DFT results

| Compound | Space group | Functional | Result | measured |
|---|---|---|---|---|
| orthorhombic Hf$_{2}$Ni$_{3}$Pt$_{3}$ | Pmmm | DFT (r2SCAN) | stiffness coefficient c$_{11}$ 316 GPa; stiffness coefficient c$_{12}$ 166 GPa; stiffness coefficient c$_{13}$ 167 GPa; stiffness coefficient c$_{22}$ 346 GPa; stiffness coefficient c$_{23}$ 172 GPa; stiffness coefficient c$_{33}$ 343 GPa | - |
| cubic SrF2 | Fm-3m | DFT (r2SCAN) | stiffness coefficient c$_{11}$ 128 GPa; stiffness coefficient c$_{12}$ 47.9 GPa; stiffness coefficient c$_{44}$ 32.9 GPa | C11 124 GPa (cubic, single crystal, 298 K), C12 43.05 GPa (fluorite, single crystal, 300 K, ultrasonic), C44 31.9 GPa (298 K, ultrasonic pulse superposition) |
| monoclinic V$_{2}$NiGe | P2$_{1}$/m | DFT (r2SCAN) | stiffness coefficient c$_{44}$ 85.4 GPa; stiffness coefficient c$_{55}$ 89.6 GPa; stiffness coefficient c$_{66}$ 88.3 GPa; stiffness coefficient c$_{15}$ -3.9 GPa; stiffness coefficient c$_{25}$ 28.3 GPa; stiffness coefficient c$_{35}$ -28.1 GPa | - |
| Tl3Sr2UTe6 | C2/m | r2SCAN+rVV10 | stiffness coefficient c$_{46}$ 10.2 GPa | - |